Computed values

Sr3Hg2 in No. 127 by revPBE (remark: doubtful) -> electronic DOS in a window of about ±0.2 eV centered on the Fermi energy 0.932 states/eV per atom
TaNbN2 in No. 123, on the lattice of TaNbC2 by DFT-PBEsol -> electronic DOS in a window of about ±0.2 eV centered on the Fermi energy 0.493 states/eV per atom, direction-averaged Drude plasma frequency 9.852 eV, ab-plane unscreened plasma frequency 10.02 eV, ħω_p,c 9.518 eV, ρ0λ averaged over transport directions 4.926 10⁻¹⁶ Ω m², product of resistivity and electron mean free path in the ab plane 4.784 10⁻¹⁶ Ω m²
SrAg2Si2 in No. 139 by DFT-PBEsol -> electronic DOS in a window of about ±0.2 eV centered on the Fermi energy 0.282 states/eV per atom
Zn3Au in No. 225 by DFT-PBEsol -> electronic DOS in a window of about ±0.2 eV centered on the Fermi energy 0.203 states/eV per atom, Fermi velocity averaged over the Fermi surface 14.26 10⁵ m/s
A15 Mo3Al by BLYP -> electronic DOS in a window of about ±0.2 eV centered on the Fermi energy 0.490 states/eV per atom
B2 NiAl in No. 221 by DFT-PBEsol -> electronic DOS in a window of about ±0.2 eV centered on the Fermi energy 0.414 states/eV per atom, Fermi velocity averaged over the Fermi surface 7.350 10⁵ m/s, G_Hill 77.81 GPa, polycrystalline Young's modulus (Hill) 203.0 GPa, C11 221.8 GPa, C12 149.1 GPa; vs observed: shear modulus 70 GPa (single crystal, aggregate average of measured single-crystal constants), Young's modulus 206 GPa (B2), C11 212 GPa, C12 143.2 GPa (single crystal)
bct In, at 0.5 GPa by AM05 -> electronic DOS in a window of about ±0.2 eV centered on the Fermi energy 0.443 states/eV per atom, Fermi velocity averaged over the Fermi surface 15.29 10⁵ m/s, direction-averaged Drude plasma frequency 10.86 eV, ab-plane unscreened plasma frequency 11.04 eV, ħω_p,c 10.47 eV, ρ0λ averaged over transport directions 6.862 10⁻¹⁶ Ω m²; vs observed: In (I4/mmm) at ambient pressure: plasma energy 10.9 eV (unrestricted Drude plus two-Lorentz fit)
D022 VAl3 in I4/mmm by PW91 (remark: doubtful) -> electronic DOS in a window of about ±0.2 eV centered on the Fermi energy 0.196 states/eV per atom
gamma-TiAl in No. 123 by DFT-PBEsol -> electronic DOS in a window of about ±0.2 eV centered on the Fermi energy 0.898 states/eV per atom, Fermi velocity averaged over the Fermi surface 3.723 10⁵ m/s, direction-averaged Drude plasma frequency 4.926 eV, ab-plane unscreened plasma frequency 5.097 eV, ħω_p,c 4.566 eV, ρ0λ averaged over transport directions 8.636 10⁻¹⁶ Ω m²
hexagonal close-packed Os, at 1.5 GPa by DFT (r2SCAN) -> electronic DOS in a window of about ±0.2 eV centered on the Fermi energy 0.575 states/eV per atom, Fermi velocity averaged over the Fermi surface 8.193 10⁵ m/s
YAuSn in No. 186 by DFT (LDA) -> electronic DOS in a window of about ±0.2 eV centered on the Fermi energy 0.142 states/eV per atom
CuCrF4(100) slab in No. 65, 10.1 Å film by DFT-PBE (remark: doubtful) -> electronic DOS in a window of about ±0.2 eV centered on the Fermi energy 0.331 states/eV per atom, spin polarization near the Fermi level 30.33 %
Ta2CP in P63/mmc by DFT (r2SCAN) -> electronic DOS in a window of about ±0.2 eV centered on the Fermi energy 0.285 states/eV per atom
W3Ni in No. 221 by DFT-PBE -> electronic DOS in a window of about ±0.2 eV centered on the Fermi energy 0.836 states/eV per atom
alpha-Hf, +4.5% shear strain between [0001] and [11-20] by vdW-DF-cx -> electronic DOS in a window of about ±0.2 eV centered on the Fermi energy 0.810 states/eV per atom, Fermi velocity averaged over the Fermi surface 3.638 10⁵ m/s, direction-averaged Drude plasma frequency 4.200 eV, ρ0λ averaged over transport directions 13.50 10⁻¹⁶ Ω m², E(ε) − E(0) 6.932 meV/atom, shear stress 2.270 GPa
AlCu in No. 129, on the lattice of TiCu by DFT (LDA) -> electronic DOS in a window of about ±0.2 eV centered on the Fermi energy 0.283 states/eV per atom, Fermi velocity averaged over the Fermi surface 8.491 10⁵ m/s
CsCl-type ZrOs by DFT-PBEsol -> electronic DOS in a window of about ±0.2 eV centered on the Fermi energy 0.240 states/eV per atom, G_Hill 105.3 GPa, polycrystalline Young's modulus (Hill) 273.2 GPa, C11 386.8 GPa, C12 144.3 GPa, C44 95.76 GPa
rocksalt InTe, at 8 GPa by DFT-PBEsol -> electronic DOS in a window of about ±0.2 eV centered on the Fermi energy 0.390 states/eV per atom, Fermi velocity averaged over the Fermi surface 11.63 10⁵ m/s, direction-averaged Drude plasma frequency 7.676 eV, ρ0λ averaged over transport directions 10.70 10⁻¹⁶ Ω m²
Al2NP in No. 166 by DFT-PBE -> electronic DOS in a window of about ±0.2 eV centered on the Fermi energy 0.202 states/eV per atom, Fermi velocity averaged over the Fermi surface 8.250 10⁵ m/s, G_Hill 44.36 GPa, polycrystalline Young's modulus (Hill) 120.4 GPa, C11 185.4 GPa, C12 120.8 GPa
NbCu2Ir in No. 123 by DFT-PBE -> electronic DOS in a window of about ±0.2 eV centered on the Fermi energy 0.949 states/eV per atom, Fermi velocity averaged over the Fermi surface 3.454 10⁵ m/s
AlNbC2 in No. 156 by DFT-PBEsol -> electronic DOS in a window of about ±0.2 eV centered on the Fermi energy 0.186 states/eV per atom, Fermi velocity averaged over the Fermi surface 3.952 10⁵ m/s, G_Hill 70.66 GPa, polycrystalline Young's modulus (Hill) 188.7 GPa, C11 295.2 GPa, C12 201.1 GPa
NiZnN2Cl2 in No. 38, at 4 GPa by DFT-PBE -> electronic DOS in a window of about ±0.2 eV centered on the Fermi energy 0.427 states/eV per atom
TiMoN in No. 160, on the lattice of TiMoC by DFT-PBE -> electronic DOS in a window of about ±0.2 eV centered on the Fermi energy 0.558 states/eV per atom, Fermi velocity averaged over the Fermi surface 3.504 10⁵ m/s
NaIn2 in No. 227 by revPBE+D3(BJ) -> electronic DOS in a window of about ±0.2 eV centered on the Fermi energy 0.467 states/eV per atom